We ran r2SCAN on Rh2Ni3 [R-3m] and found that its volume is 12.2 Å³/atom.

We ran PET-MAD-S 1.6+D3(BJ) (machine-learned potential) on AlNaP2S6 [C2] and found that its bulk modulus is 30 GPa.

When rhombohedral BaBiO3 [R-3] (+1.6% uniaxial strain along [0001]) is calculated with PET-OMat-S (machine-learned potential), the volume is 17.4 Å³/atom. Measurements on unstrained BaBiO3 (R-3) find a volume of 16.58 Å³/atom (diffraction).

When zirconium pyroarsenate [C2/c] (absolute temperature 600 K) is calculated with r2SCAN, the median free path (heat carriers) is 14 nm, the median speed (heat carriers) is 2.7 km/s and the median lifetime (heat carriers) is 4.6 ps.

When LaTlNa2Cl6 [R3] is calculated with r²SCAN+rVV10, the electron density of states mass is 42 m_e, the effective density of conduction states at 300 K is 6.9e+21 per cm³, the distance to the next conduction band is 0.01 eV, the hole mass is 4.8 m_e, the hole density of states mass is 5.2 m_e and the effective density of valence states at 300 K is 3e+20 per cm³.

We ran LDA on neutral selenium on the tellurium site (Se(Te)) (next to 1 Mo and 2 W) in Mo3WSe4Te4 [Pmm2] (24-site supercell) and found that its computed widest gap near the Fermi level is 0.805 eV and its computed gap between filled and empty levels is 0.805 eV.

When SrMg2Ga4Al [R-3m] is calculated with r2SCAN, the colour CIELAB (L*) is 90, the colour CIELAB (a*) is -1, the colour CIELAB (b*) is 0.00 and the colour CIELAB (C*) is 1.

We ran r2SCAN on BaAsO3 [P1] and found that its electron mass (at 18° from [10−1]) is 0.74 m_e, its electron mass (at 14° from [101]) is 1.9 m_e and its electron mass (at 13° from the normal to the ac plane) is 3.1 m_e.

When GaHfPt2 [Fm-3m] is calculated with r2SCAN, the permittivity at 633 nm (ε1) is -5.4 and the permittivity at 633 nm (ε2) is 7.4.

We ran r2SCAN on Zn3Cu2Sr2 [C2/m] and found that its permittivity at 633 nm (ε1) is -8.5 and its permittivity at 633 nm (ε2) is 9.8.

When Zr2N2S(0001) (P63/mmc) grown on Hf2N2S(0001) (P-3m1) is calculated with r²SCAN+rVV10, the work of separation is 3.35 J/m², the shortest distance across is 2.17 Å and the interface dipole is -0.45 eV.

When stannite Cu2ZnSiTe4 [I-42m] (temperature: 600, bands: hse06, carriers: holes, doping: 19) is calculated with strained cells' levels (r²SCAN, without spin-orbit coupling), the holes' deformation potential is 2.2 eV.